ordered BaZr₀.₁₂₅Ti₀.₈₇₅O₃ in #107 / r2SCAN / energy of formation: -3.4 eV per atom
Sc5Ga3 in P4/mmm / TM (remark: doubtful: it includes the strain energy of another functional's geometry) / energy of formation: -0.5 eV per atom [experiment: Sc5Ga3 (P63/mcm): formation enthalpy = -475 kJ/mol (by high-temperature direct synthesis calorimetry)]
Sc2Ir2GaAl3 in Cm / r2SCAN / energy of formation: -0.9 eV per atom
Ta₂Ru in #139 / BEEF-vdW / energy of formation: -0.3 eV per atom
MgTa2Zr in P4mm / PBEsol / energy of formation: 0.2 eV per atom
Ni3Ti-type HfPd₃ / RPBE / energy of formation: -0.8 eV per atom [experiment: formation enthalpy = -354 kJ/mol]
LaCu₄As₂ in #136 / r2SCAN / energy of formation: -0.5 eV per atom
Mg₁₄AgIn in #156 / r2SCAN / energy of formation: 0.0 eV per atom
Cs₂CeW₃O₁₂ in #166 / r2SCAN / energy of formation: -2.6 eV per atom
PrVO₃ in #14 / r2SCAN+U / energy of formation: -3.2 eV per atom
CaVRu₂ in #123 / r2SCAN / energy of formation: 0.0 eV per atom
Na₂RuBr₆ in #225 / OFR2 / energy of formation: -1.0 eV per atom
Pt6In2H in Fm-3m / r2SCAN / energy of formation: -0.4 eV per atom
SrGaP in #156 / PBEsol / energy of formation: -0.7 eV per atom
Y₃Mn₃Zn₂N₂ in #166 / PET-OMat-S (machine-learned potential) / energy of formation: -0.4 eV per atom
ordered Ba₃V₂Se₀.₅S₇.₅ in #9 / r2SCAN / energy of formation: -1.7 eV per atom
ordered TlInTe₀.₅Se₁.₅ in #42 / r2SCAN+rVV10 / energy of formation: -0.6 eV per atom
LiAuSn in #194 / r2SCAN / energy of formation: -0.4 eV per atom
CaLaGaPb in #38 / r2SCAN / energy of formation: -0.7 eV per atom
In₄NSb₃ in #160 / HSE06 / energy of formation: 0.2 eV per atom
Sr3Nb2As4 in Pnma / r2SCAN / energy of formation: -1.0 eV per atom
CsTlO2 in P63/mmc / r2SCANh / energy of formation: -1.0 eV per atom
CaTi₂Pt₂ in #139 / r2SCAN / energy of formation: -0.9 eV per atom
Cd2ZrF8 in I-42m / r2SCAN / energy of formation: -3.2 eV per atom
Li₂CaUSe₄ in #10 / r2SCAN / energy of formation: -1.7 eV per atom
lutetium oxyfluoride (LuOF) in #14 / r2SCAN+D4 / energy of formation: -4.2 eV per atom
Sr5Ge2P6 in Pbam / r2SCAN+rVV10 / energy of formation: -1.0 eV per atom
Mg2In2SeS4 in P-3m1 / HSE06+D3 / energy of formation: -1.1 eV per atom
ordered ScRh₂Sn₀.₅Ge₀.₅ in #129 / PBEsol / energy of formation: -0.9 eV per atom
FeRhAl₂ in #123 / r2SCAN / energy of formation: -0.7 eV per atom
CaSnN₂ in #122 / PBEsol / energy of formation: -0.5 eV per atom
Mg₈Cu in #139 / r2SCAN / energy of formation: 0.0 eV per atom